First-principles data

compound	space group	system	theory	remark	calculated Eg [eV]	experiment
tetragonal AlGa3Pt4Ca2	P-4m2	-	r2SCAN	-	0.00	-
orthorhombic GaZn3Y4	Pmm2	-	r2SCAN	-	0.00	-
Hg(SeH)Br	Cm	-	HSE06	-	2.10	-
trigonal IrGe4	P3121	-4.5% biaxial (0001) strain at constant perpendicular cell length	HSE06	-	0.00	-
tetragonal HgCdMgSe3	P-4m2	-	DD-r2SCANH	-	1.70	-
triclinic Zn4CdMgS2Se4	P1	-	HSE06	-	2.56	-
CsHgAlP2	C2/m	-	r2SCAN	-	0.94	-
monoclinic La4CO2S	P2/m	-	HSE06	-	0.00	-
AgV2(P2O7)2	P-1	-	HSE06	-	1.58	-
rhombohedral Al2In3PSb4	R3m	+3% biaxial (0001) strain at constant perpendicular cell length	r2SCAN	-	0.00	-
MnPd2Sn	Fm-3m	-	r2SCAN	-	0.00	-
triclinic C4H4O2	P-1	-	HSE06+D3	-	5.27	-
orthorhombic MoHfGe	Pnma	+1.5% strain along [010], no Poisson relaxation	HISS	-	0.00	-
triclinic C16H11NO	P-1	-	HSE06	-	2.87	-
triclinic Ru4Nb4CN3	P-1	-	HSEsol	-	0.00	-
tetragonal Ga4InP2Sb3	I-4m2	-	LDA	-	0.00	-
tetragonal NiLaO2	P4/mmm	+2.4% uniaxial strain parallel to [001]	HSE06	-	0.00	-
rhombohedral SnCdO3	R-3c	-	HSE06	-	2.47	SnCdO3 (Pnma): optical gap 3.0 eV (at an unstated temperature)
tetragonal ZrTe	P4/nmm	-	HSE06	-	0.00	-
monoclinic C14H12O6S3	C2/c	-	HSE06	-	2.47	-
matlockite-type PmOCl	-	-	HSE06	4f levels left out	6.13	-
rhombohedral GaCdSbSe	R3m	-	HSE06	-	0.97	-
monoclinic AlCa3P3	P21/c	-	HSE06	-	2.22	-
tetragonal NbNaK2O4	I-4	-	HSE06	-	5.68	-
monoclinic KFeCr2O9	P21/m	-	HSE06	-	1.43	-
tetragonal Al3Au4Cu	I4/mmm	-	r2SCAN	-	0.00	-
orthorhombic Hf2N2Po	Immm	-	HSE06	-	0.78	-
tetragonal AgMgSc4	P4/mmm	-	r2SCAN	-	0.00	-
orthorhombic VPtCs2S4	Fddd	-	r2SCAN+rVV10	-	0.07	-
(110)-oriented tetragonal InIr2Ti surface	P4/mmm	4.2 Å slab	r2SCAN+rVV10	-	0.00	-
monoclinic Ta2Lu3NaRb4O12	P21	-	r2SCANh	-	4.84	-
Ruddlesden–Popper Zr2Ba3O7	-	-	GW (G0W0@r2SCAN)	-	5.19	-